{"formula": "Pd5Pt3", "sg": "I-4m2", "xc": "BEEF-vdW", "average volume per atom [A^3/atom]": 16}
{"formula": "gamma-germanium monotelluride", "sg": "Pnma", "xc": "rVV10", "remark": "doubtful: a label or description may not fit the structure that was computed", "average volume per atom [A^3/atom]": 29, "lab value": "GeTe (Fm-3m): volume 27.16 Å³/atom (diffraction)"}
{"formula": "TlRb2I3", "sg": "Immm", "xc": "GGA-PBEsol", "average volume per atom [A^3/atom]": 46}
{"formula": "Pb2MgB2O6", "sg": "C2/m", "xc": "r²SCAN", "average volume per atom [A^3/atom]": 12}
{"formula": "VW17Se36", "sg": "P-6m2", "xc": "HSE06+D3", "average volume per atom [A^3/atom]": 19}
{"formula": "AlAgP2Se5S", "sg": "P1", "xc": "LDA", "average volume per atom [A^3/atom]": 22}
{"formula": "ZnNi8Si2", "sg": "Immm", "xc": "r²SCAN", "average volume per atom [A^3/atom]": 11}
{"formula": "Cd2P3I", "sg": "C2/c", "xc": "r²SCAN", "average volume per atom [A^3/atom]": 24, "lab value": "Cd2P3I (Cc): volume 23.74 Å³/atom (diffraction)"}
{"formula": "CuCo2VZr2", "sg": "C2/m", "xc": "GGA-PBEsol", "average volume per atom [A^3/atom]": 14}
{"formula": "Cu2Y2Li", "sg": "P4/mbm", "xc": "GGA-PBEsol", "average volume per atom [A^3/atom]": 21}
{"formula": "ZrScBa2O6", "sg": "Fm-3m", "xc": "r²SCAN", "average volume per atom [A^3/atom]": 15}
{"formula": "Ga3Co6Mn6Ge", "sg": "R-3m", "xc": "r²SCAN", "average volume per atom [A^3/atom]": 12}